Simulation summary

compound & symmetry & system & expt. & functional & remark & result \\
\hline
Mo$_{3}$Ru gate electrode on amorphous hafnium oxide & - & - & - & r2SCAN with HSE06 band edges & a learned potential made the glass; doubtful & p-type SBH 3.98 eV \\
YCo$_{2}$Ga$_{2}$B & P4/mmm & - & - & r2SCAN & - & imaginary dielectric function ε$_{2}$ (interband only) at 3 eV 13; imaginary dielectric function ε$_{2}$ (interband only) at 5 eV 11 \\
AlB2-type ZrB$_{2}$ & - & +1.5% shear strain between [0001] and [1-100] & - & r2SCAN & without LO-TO splitting & highest Γ-point phonon frequency 770 1/cm \\
C$_{4}$H$_{4}$I$_{2}$ZnN$_{2}$ & Imma & - & - & HSE06+D3(BJ) & doubtful: it includes the strain energy of another functional's geometry & E$_{form}$ -0.16 eV per atom \\
ordered Cd$_{0.6}$Mg$_{0.4}$Te & R3m & - & - & SevenNet-l3i5 (machine-learned potential) & - & V/N 35.7 Å^3/atom \\
Ag$_{2}$IF·H$_{2}$O & P2$_{1}$ & - & - & r2SCAN + SOC & - & undoped Seebeck coefficient α at 900 K (scattering rate ∝ DOS) -816 μV K⁻¹ \\
Ta$_{3}$Mo & Immm & - & - & r2SCAN & - & perceptual lightness L* 77; colour parameter a* 2; CIELAB b* (+ yellow, − blue) 0.00; chroma in the CIE L*a*b* colour space 2 \\
Sr$_{3}$Au$_{3}$Ge$_{2}$ & Cmcm & - & - & r2SCAN & - & calculated band gap in the presence of spin-orbit coupling 0.00 eV \\
TiVS2 & Pmma & - & - & r2SCAN & - & unsigned quadrupole coupling constant (QCC) of V 1.93 MHz; V NQR frequency ν$_{NQR}$ (highest line) 0.411 MHz \\
ScZnGaAl & Pmmm & - & - & r2SCAN & - & elastic constant C$_{44}$ 78.4 GPa; elastic constant C$_{55}$ 75.5 GPa; elastic constant C$_{66}$ 76.5 GPa \\
Cu$_{2}$HgSiTe$_{3}$S & Cm & - & - & r2SCAN + SOC & - & VB spin splitting 16 meV; spin-splitting coefficient α$_{VB}$ 0.67 eV Å; spin-splitting energy ΔE (CB) 16 meV; conduction band spin splitting parameter α$_{c}$ 0.87 eV Å \\
C$_{4}$H$_{9}$Br$_{2}$NO$_{2}$ & P2$_{1}$2$_{1}$2$_{1}$ & - & volume 11.99 Å³/atom (153 K, diffraction) & r2SCAN+rVV10 & - & V/N 11.6 Å^3/atom \\
Sc$_{2}$SeS$_{2}$ & Immm & $\mathrm{S_{Se}}$, in the growth that favours it most & - & r2SCAN with HSE06 band edges & - & formation energy E$_{f}$ of the defect with charge +2 for a Fermi level at the top of the valence band 0.81 eV; formation energy E$_{f}$ of the defect with charge 0 for a Fermi level at the top of the valence band 0.10 eV; formation energy E$_{f}$ of the defect with charge -1 for a Fermi level at the top of the valence band 2.56 eV \\
Ba$_{2}$La$_{4}$CuPtO$_{10}$ & Cmmm & - & - & r2SCAN+U & - & n(Cu 3d) per atom summed over filled states 9.2; occupied Cu 3d band centre relative to the VBM -4.30 eV; n(Pt 5d) per atom summed over filled states 8.2; occupied Pt 5d band centre relative to the VBM -2.51 eV; n(O 2p) per atom summed over filled states 4.9; occupied O 2p band centre relative to the VBM -2.66 eV \\
perovskite CaZrS$_{3}$ & Pnma & $\mathrm{S_{i}}$ & - & r2SCAN with HSE06 band edges & - & no. of unpaired e⁻ (charge +6) 0.00; no. of unpaired e⁻ (charge +4) 0.00; no. of unpaired e⁻ (charge +3) 1; no. of unpaired e⁻ (charge +2) 0.00; no. of unpaired e⁻ (charge 0) 0.00; no. of unpaired e⁻ (charge -2) 0.00 \\
W$_{2}$MoS$_{6}$ & P$\bar{6}$m2 & - & - & r2SCAN and r2SCAN+rVV10 & signs depend on the cell's orientation & electro-optical coefficient r22 0.28 pm/V \\